DFT results

When CoF2 [P42/mnm] is calculated with r2SCAN+D4, the isotropic shear modulus is 34.6 GPa, the Young's modulus of a randomly oriented polycrystal is 94.8 GPa, the Poisson's ratio (polycrystalline average) is 0.369, the second-order elastic constant C11 is 132 GPa, the second-order elastic constant C12 is 115 GPa and the second-order elastic constant C13 is 98.9 GPa. When it is measured, the shear modulus is 39.2 GPa (single crystal, Voigt-Reuss-Hill average of measured single-crystal constants) and the Poisson's ratio is 0.347 (rutile, 298 K, Hill average from single-crystal elastic constants, ultrasonic pulse).